Computed values

GGA-PBE run on rock salt scandium phosphide (#225) finished: DOS within ~0.2 eV of EF = 0.128 states/eV per atom, ħω_p (directional average) = 3.006 eV, ρ0λ averaged over transport directions = 39.40 10⁻¹⁶ Ω m²
GGA-PBEsol run on La2CCl (#166) finished: intrinsic coherence length ξ0 = 2034 nm, λ⟨ω²⟩ = 233 meV², λL (clean limit) = 64 nm, ωln = 17.6 meV
rSCAN run on SnPtSe4 (C2/m), sheet, 1 layer finished: surface ionization energy = 5.81 eV
r²SCAN run on PbZrO4 (#88) finished: calculated bandgap energy = 2.05 eV
Stillinger-Weber (force field) run on zinc blende ZnS (#216) (remark: without LO-TO splitting) finished: top zone-centre optical mode = 473 cm^-1 [measured: highest zone-centre phonon = 276.9 cm⁻¹ (inelastic neutron scattering at room temperature)]
GGA-PBEsol run on BeB2C2 (#57) finished: average linear CTE at room temperature from full quasi-harmonic PBEsol calculations = 3.8 10⁻⁶/K, PBEsol percentage of the other modes' thermal expansion cancelled at room temperature by phonons that stiffen on expansion = 0.0 %
r²SCAN run on Rb4Nb3SbO12 (#166) finished: volume per atom = 13.1 Å3/atom
r2SCAN0 run on zinc blende beryllium sulfide (#216) finished: calculated direct gap Eg,dir = 7.917 eV
r²SCAN run on Cs2Pb2Si2O7 (#164) finished: volume per atom = 18.8 Å3/atom
r²SCAN run on Ba2FeBe3As4 (P4/nmm) finished: mass per unit volume = 5.40 g/cm³, E_hull (compound itself excluded from the hull) = 4 meV/atom, cohesion energy = 3.91 eV/atom, Fermi-level density of states = 0.04 per eV per atom
r2SCAN+rVV10 run on Ag2Hg3S4 (P-1) finished: mass per unit volume = 7.73 g/cm³, E_hull (compound itself excluded from the hull) = 24 meV/atom, cohesion energy = 2.49 eV/atom
r2SCAN+rVV10 run on Na6O2(O2) (P-1) finished: volume per atom = 13.5 Å3/atom
an independent-particle absorption spectrum (PBE, shifted to HSE06's gap) run on ErS2 (#14), gap: HSE06, wavelength: 589, thickness: 500 (remark: 4f levels left out) finished: calculated absorption onset relative to the band gap = 1.57 eV, polarization-dependent absorption edge shift = 0.22 eV, absorption coefficient at 589 nm = 0.07 per μm, maximum theoretical power conversion efficiency (PCE) of a solar absorber layer 500 nm thick = 4.1 %, real part of the complex refractive index at 589 nm = 3.40, Δn at 589 nm = 0.852
r²SCAN run on CsScV2O7 (#160) finished: magnetic moment per atom = 0.00 μB per atom
GGA-PBEsol run on skutterudite IrP3 (Im-3) finished: average linear CTE at room temperature from full quasi-harmonic PBEsol calculations = 4.5 10⁻⁶/K, PBEsol percentage of the other modes' thermal expansion cancelled at room temperature by phonons that stiffen on expansion = 0.0 %
PET-OMAD-S (machine-learned potential) run on HfV2NbN4 (#187) finished: lowest ω_opt(Γ) (< 0 if imaginary) = 97.85 cm^-1